Computed values

When B1 Ca2 F1 O3 [R-3c] (same cell size and shape as Cd2BO3F) is calculated with HSE06, the average nearest-neighbor distance ⟨dNN⟩ is 1.674 Å and the avg. NN distance at the Ca site (4 neighbors) is 2.161 Å.
We ran r2SCAN on TiPt6Sn [I4/mmm] and found that its volume is 15.7 A^3/atom.
We ran r2SCAN on La1 Pd8 [I4/mmm] and found that its Re εr at 633 nm wavelength is -6.2 and its imaginary part of the relative permittivity at 633 nm is 18.
We ran r2SCAN+rVV10 shifted to the HSE06 gap on C12H16ClN5O2S [P-1] and found that its energy at which direct absorption first reaches 1 per micrometre is 3.64 eV, its computed absorption onset relative to the band gap is 0.02 eV, its energy at which direct absorption first reaches 10 per micrometre is 3.64 eV, its α_dir(589 nm) is 0.00 per μm and its theoretical maximum power conversion efficiency of a 0.5 μm thick solar cell from direct absorption is 0.5 %.
When LaSn3(110) (Pm-3m)/YScO3(001) (Pnma) is calculated with r2SCAN+rVV10 (remark: this method failed a lab check: work of separation), the W_sep is 1.18 J/m^2.
We ran r2SCAN on La1 Na1 Te2 [R-3m] and found that its low-frequency dielectric constant is 14.3.
When N5 Pm4 Sm1 [I4] is calculated with r2SCAN, the splitting of the top two valence bands is 0.00 eV.
We ran derived from HSE06, and from the study of self-trapping (r2SCAN, with the carrier's self-interaction removed), with any spin-orbit correction on Cu1 Ga5 Te8 [P-42m] and found that its computed Eg (incl. any SOC shift) − STH level depth is 0.69 eV.
We ran GW (G0W0 from r2SCAN) on LaF3 [P63/mmc] and found that its computed bandgap energy is 11.31 eV. In experiments on LaF3 (P-3c1), the band gap is 10.0 eV (approximate).
When rock-salt SrO (structure from r2SCAN relaxation) is calculated with CAM-B3LYP, the computed bandgap energy is 7.99 eV. Experiment gives SrO (Fm-3m) a band gap of 5.7 eV.
When Cu2 Ge1 Mg1 Se3 Te1 [Cm] is calculated with HSE06, the volume is 24.3 A^3/atom.
We ran r2SCAN on Ba2 K3 O6 Ru1 [C2/m] and found that its electron occupation of the 3p subshell per potassium atom is 5.9, its occupied K 3p band center relative to the valence band maximum is -13.57 eV, its electron occupation of the 5p subshell per barium atom is 5.8, its occupied Ba 5p band center relative to the valence band maximum is -11.47 eV, its electron occupation of the 4d subshell per ruthenium atom is 5.6 and its occupied Ru 4d band center relative to the valence band maximum is -3.75 eV.
We ran r2SCAN+rVV10 on Ag2HgCl4 [I-4] and found that its electron occupation of the 4d subshell per silver atom is 9.9, its occupied Ag 4d band center relative to the valence band maximum is -1.96 eV, its electron occupation of the 5d subshell per mercury atom is 10, its occupied Hg 5d band center relative to the valence band maximum is -6.24 eV, its electron occupation of the 3p subshell per chlorine atom is 5.6 and its occupied Cl 3p band center relative to the valence band maximum is -2.75 eV.
We ran HSE06 on ilmenite-type MgGeO3 [R-3] and found that its volume is 9.7 A^3/atom. In experiments on it, the volume is 9.67 Å³/atom (diffraction).
When a neutral O vacancy defect in Bi2 O3 [P-42_1c] (4d position, fractional coordinates 0, 0.5, 0.4, O-rich chemical potential) is calculated with r2SCAN, the unrelaxed defect formation energy is 3.50 eV and the change in net magnetic moment is 0.0 μ_B.
We ran r2SCAN on Cr1 Mo1 Ni8 [P4/m] and found that its enthalpy of formation is 0.03 eV atom⁻¹.
When Ba1 F1 Mg1 N1 [P4/nmm] is calculated with N12-SX, the computed bandgap energy is 3.55 eV.
When the (100) surface of Hf3Sn2S8 [C2/m] (ending in Sn over 4 S) is calculated with r2SCAN, the specific surface energy is 0.12 J/m^2.
We ran PET-MAD-S 1.6 (machine-learned potential) on Ga3 In2 N5 [Imm2] and found that its lowest zone-centre optic mode frequency (negative when imaginary) is 91.52 cm⁻¹.
When Al2 Ga1 In3 Sb6 [P31m] is calculated with HSE06, the volume is 32.0 A^3/atom.
We ran r2SCAN on B36 C1 Ca3 Si9 [R3m] and found that its highest longitudinal piezoelectric constant e is 0.01 C m⁻², its longitudinal d_max is 0.0 pC/N, its maximum shear piezoelectric charge constant is 0.1 pC/N, its hydrostatic piezoelectric strain coefficient (magnitude) is 0.0 pC/N, its maximum g33 over all directions is 0.4 mV m/N and its maximum piezoelectric coupling k² for the thickness mode is 0.0 %.
We ran r2SCAN on Sc1 Sn2 Y2 [P4/mbm] and found that its logarithmic derivative of the magnetic moment with respect to volume is 2.71 and its incompressibility K is 70.9 GPa.
We ran r2SCAN on Ir7 Si1 [Fm-3m] and found that its bare Drude plasma energy is 7.32 eV, its lowest plasmon energy ħω_pl is 15.76 eV, its plasmonic figure of merit −ε′/ε″ at 633 nm is 0.25, its solar-weighted absorptance of an optically thick sample is 29 %, its visible light transmission (VLT) through a 10 nm film is 11 % and its average interband dielectric loss factor ε″ over the 800–2500 nm band is 49.
When cubic CaHfF6 is calculated with PBEsol, the bulk modulus B is 62 GPa.
We ran r2SCAN+rVV10 with HSE06 band edges on a F atom occupying a S lattice site in Ag2 S2 Sn1 Te1 [Imm2] (defect formation energy minimized over growth conditions) (remark: further charges may be stable) and found that its formation energy at the VBM for charge state +1 is 0.59 eV and its formation energy at the VBM for charge state -1 is 1.83 eV.
We ran r2SCAN+U on Li5Fe5Ti2O12 [C2] and found that its average atomic basin volume of lithium from Bader analysis is 3.0 Å^3, its average atomic basin volume of iron from Bader analysis is 8.8 Å^3, its average atomic basin volume of titanium from Bader analysis is 6.7 Å^3 and its average atomic basin volume of oxygen from Bader analysis is 12.8 Å^3.
We ran r2SCAN+rVV10 on TaC(100) (Fm-3m)/BN(0001) (P6_3/mmc) and found that its shortest nearest-neighbor distance across the interface is 3.23 Å and its dipole-induced potential shift at the interface is 0.696 eV.
When Br2 I4 K2 Na1 Rh1 [C2/m] is calculated with PBEsol, the lowest zone-centre optic mode frequency (negative when imaginary) is -31.30 cm⁻¹, the relative permittivity εr (electronic contribution, averaged over directions) is 4.040 and the directionally averaged long-wavelength refractive index is 2.010.
We ran r2SCAN+rVV10 on Cu1 Rb1 Sc1 Se3 [Cmcm] and found that its enthalpy of formation is -1.30 eV atom⁻¹.
When a Pt atom occupying a Ni lattice site (site 1 of 2) in Cd1 Cs4 F12 Ni3 [R-3m] (1-in-6 replacement) is calculated with B1WC, the computed width of the largest electronic gap close to EF is 3.246 eV, the computed E_gap (HOMO-LUMO) is 3.246 eV, the net spin magnetization integrated over the cell is 11.95 μ_B and the largest local spin magnetic moment μ_spin is 1.747 μ_B.
When Sb1 Se8 V4 [F-43m] is calculated with PBEsol, the DOS within ~0.4 eV of EF is 0.624 states/eV per atom, the spin polarisation of the electronic states near the Fermi level is -9.60 %, the G_VRH is 20.29 GPa, the Young's modulus E in the Hill approximation is 54.82 GPa, the C11 is 88.50 GPa and the C12 is 47.83 GPa.
We ran r2SCAN on MgNi2B2 [I4/mmm] and found that its bulk modulus B is 194 GPa.